{"formula": "BN", "sg": "P-6m2", "case": "+1.5% biaxial strain in the (0001) plane", "xc": "GFN1-xTB (tight binding)", "V/N [Å^3/atom]": 9.5, "lab value": "unstrained BN (F-43m): volume 5.91 Å³/atom (diffraction)"}
{"formula": "FeOCl", "sg": "Pca21", "xc": "r2SCAN+U", "theoretical density [g/cc]": 2.78, "energy above the lowest-energy combination of other phases [meV atom⁻¹]": 82, "lab value": "FeOCl (Pmmn): density 3.606 g/cm³ (single crystal, X-ray density)"}
{"formula": "wurtzite boron monophosphide", "case": "(11-20) plane strained biaxially by -1.2%", "xc": "SevenNet-0 (machine-learned potential)", "energy difference ΔE with respect to the unstrained lattice [meV atom⁻¹]": 2.906, "mean in-plane stress (negative in compression) [GPa]": -3.276}
{"formula": "Co1 Mn2 Ni1", "sg": "#123", "xc": "DFT-r2SCAN", "largest atomic magnetic moment [μB]": 3.42, "volume magnetization μ_0M [T]": 2.20, "modulus of the electron spin polarization P(E_F) [%]": 78, "E(lowest non-FM order) − E(FM) [meV per magnetic atom]": 110}
{"formula": "Pt7 Zn1", "sg": "#225", "xc": "linear response in r2SCAN", "electron-phonon coupling constant λ": 0.49}
{"formula": "ScAgP2S6", "sg": "P-31c", "case": "sheet, 2 layers", "xc": "PBE+D3(BJ)", "cleaving energy [J/m²]": 0.34}
{"formula": "NiHfS2", "sg": "R3m", "xc": "r2SCAN+rVV10", "theoretical density [g/cc]": 7.30, "atomization energy per atom [eV atom⁻¹]": 5.64, "N(E_F) [per eV per atom]": 0.437}
{"formula": "A15 V3Ir", "xc": "DFT-PBEsol", "intrinsic resistivity at 300 K [micro-ohm cm]": 23.1}